First-principles data

1. hexagonal BRe4Zr9 (space group No. 194): DFT-r2SCAN states at the Fermi level 0.67 per eV per atom
2. rutile MoO2 (space group P42/mnm), (110) surface, 10.4 Å film: DFT-PBEsol density of states within about 0.2 eV of the Fermi level 0.429 states/eV per atom
3. BaIr2Ge2 (space group Fddd): DFT-r2SCAN colour CIELAB (L*) 69, colour CIELAB (a*) -3, colour CIELAB (b*) 1, colour CIELAB (C*) 3
4. cubic PtIn2(111)/cubic ZnS(111)A stack, lattice match 3: r2SCAN+rVV10 (remark: this method failed a lab check: work of separation) work of separation 0.788 J/m²
5. orthorhombic GePdZr (space group No. 62): DFT-r2SCAN sunlight absorbed by an opaque piece 46 %, daylight through a 10 nm film 22 %, width of hyperbolic range 0.00 eV, mean interband ε2 from 800 to 2500 nm 31
6. Al2GeSe (space group I-42d): DFT-r2SCAN bulk modulus 63 GPa
7. rhombohedral O2RbY (0001) surface (space group No. 166), terminated by a half layer of Rb, with O beneath: DFT-r2SCAN (remark: The ionisation energy lies outside the usual range, so it may be wrong) tensile surface stress averaged over directions 0.3 N/m
8. hexagonal GaScZn (space group No. 194): DFT-r2SCAN elastic constant (C11) 205 GPa, elastic constant (C12) 49.4 GPa, elastic constant (C13) 53.0 GPa, elastic constant (C33) 119 GPa, elastic constant (C44) 72.6 GPa
9. NiAs-type aluminum monophosphide: DFT-r2SCAN (remark: without LO-TO splitting) highest zone-center phonon frequency 458 cm-1
10. orthorhombic Al4GaP5 (space group No. 44), O substituting for P, site 4d at 0 0.1 0.75, in the growth that favours it most: r2SCAN with HSE06 band edges formation energy with Fermi level at valence band top (charge +1) 1.02 eV, formation energy with Fermi level at valence band top (charge -1) 4.41 eV
11. monoclinic Na3O6RhSc2 (space group No. 12): DFT-r2SCAN mean electron effective mass 4.10 m_e
12. orthorhombic CaAg(001)/hexagonal Si3N4(10-10) stack: r2SCAN+rVV10 (remark: this method failed a lab check: work of separation) work of separation 2.36 J/m²
13. tetragonal BaIrNiP2 (space group No. 119): DFT-r2SCAN states at Fermi level with spin-orbit coupling 0.65 per eV per atom
14. orthorhombic BaHgSe2 (space group No. 26): HSEsol calculated least direct gap 1.60 eV; vs expt.: band gap 1.56 eV (optical diffuse reflectance spectroscopy)
15. amorphous Ge47As15Te29S9: r2SCAN with HSE06's shift (remark: a learned potential made the glass; this method failed a lab check: Tauc gap, between like materials) calculated Tauc gap 0.427 eV
16. orthorhombic Cl4NaSc (space group No. 60), free carriers (electrons): r2SCAN + spin-orbit coupling (remark: The electrons are so heavy that they may hop rather than move in bands, which the calculation assumes) Seebeck coefficient at 300 K (doping 1e+18 per cm³) -774 μV/K, Seebeck coefficient at 300 K (doping 1e+19 per cm³) -575 μV/K, Seebeck coefficient at 300 K (doping 1e+20 per cm³) -377 μV/K, Seebeck coefficient at 300 K (doping 1e+21 per cm³) -178 μV/K
17. orthorhombic Mg2SiTe4 (space group No. 62): r2SCAN+rVV10 mean Bader basin volume (Mg) 6.7 Å³, mean Bader basin volume (Si) 16.2 Å³, mean Bader basin volume (Te) 44.6 Å³
18. hexagonal GaLa3Se7Zn (space group No. 173), Se monovacancy, site 6c at 0.09 0.57 0.73, in the growth that favours it most: r2SCAN+rVV10 with HSE06 band edges (remark: further charges may be stable) formation energy with Fermi level at valence band top (charge +2) -0.07 eV, formation energy with Fermi level at valence band top (charge +1) 0.99 eV, formation energy with Fermi level at valence band top (charge 0) 1.76 eV
19. hexagonal K3O13Si2Ta3 (space group No. 189): DFT-HSE06 calculated least direct gap 4.61 eV, calculated band gap with spin-orbit coupling 4.58 eV, calculated least direct gap with spin-orbit coupling 4.58 eV; vs expt.: K3O13Si2Ta3 (phase not stated): band gap 4.1 eV (powder)
20. orthorhombic C18H16N2O2 (space group No. 30): r2SCAN+rVV10 energy above hull 192 meV/atom, cohesive energy 5.15 eV/atom, density 1.46 g/cm³
21. cubic Ba2IrO6Sc (space group No. 225): DFT-r2SCAN mean phonon frequency (Ba) 109 cm-1, mean phonon frequency (Sc) 259 cm-1, mean phonon frequency (Ir) 202 cm-1, mean phonon frequency (O) 386 cm-1
22. monoclinic As3Cs6In (space group No. 11): r2SCAN+rVV10 formation energy -0.61 eV/atom
23. PtPTe (space group Pbcn): r2SCAN+rVV10 shifted to the HSE06 gap calculated onset above band gap 0.29 eV, onset of direct absorption at 10 per μm 2.27 eV, direct absorption at 589 nm 1.8 per μm, efficiency of an ideal solar cell 0.5 μm thick by direct absorption 18.8 %
24. tetragonal CaMg4Pd5 (space group No. 123): DFT-r2SCAN resistivity times mean free path along worst axis 16.9 ×10⁻¹⁶ Ω m²